- SnSi3 (space group P2/m): DFT-PBEsol average volume per atom 23.3 A^3/atom
- tetragonal SmPt₂B₂C (space group No. 139): DFT (r2SCAN) average volume per atom 13.1 A^3/atom
- orthorhombic W₂Mo (space group No. 69): DFT (r2SCAN) average volume per atom 15.8 A^3/atom
- Pt4CuAl5 (space group P4/mmm): DFT-PBEsol average volume per atom 14.2 A^3/atom
- monoclinic Cu₈Li₅Zn (space group No. 12): DFT (r2SCAN) average volume per atom 12.1 A^3/atom
- monoclinic plutonium tribromide (space group No. 12): r²SCAN+rVV10 average volume per atom 29.6 A^3/atom
- tetragonal Sc₂RhN (space group No. 107): DFT (r2SCAN) average volume per atom 14.2 A^3/atom
- tetragonal ditungsten boride (space group No. 140), at 6 GPa: HISS+SOC average volume per atom 11.9 A^3/atom; vs measured: W2B (I4/mcm) at ambient pressure: volume = 12.26 Å³/atom (diffraction)
- rhombohedral Cs₂LiTi₃F₁₂ (space group No. 166): r²SCAN+U average volume per atom 16.0 A^3/atom
- cubic Rb₃OI (space group No. 221): DFT-PBEsol average volume per atom 33.9 A^3/atom
- monoclinic C₆H₆BrN (space group No. 11), at 3 GPa: r²SCAN+D3(BJ) average volume per atom 9.3 A^3/atom; vs measured: C6H6BrN (P21/m) at ambient pressure: volume = 11.43 Å³/atom (120 K, diffraction)
- HfCrCN (space group P3m1): DFT (r2SCAN) (remark: not the ground state) average volume per atom 10.7 A^3/atom
- tetragonal BaCuGa (space group No. 129): DFT (r2SCAN) (remark: doubtful: it relaxed to a cell whose proportions differ from the given one's by over 8%) average volume per atom 29.5 A^3/atom
- orthorhombic Sc₄NiC₂ (space group No. 63): DFT (r2SCAN) average volume per atom 15.6 A^3/atom
- AgCdSbS4 (space group C2), C2 order: MACE-MPA-0 (machine-learned potential) (remark: doubtful: it relaxed to a cell whose proportions differ from the given one's by over 8%) average volume per atom 26.7 A^3/atom
- orthorhombic Y₁₂Cu₅Bi (space group No. 71): DFT (r2SCAN) average volume per atom 26.3 A^3/atom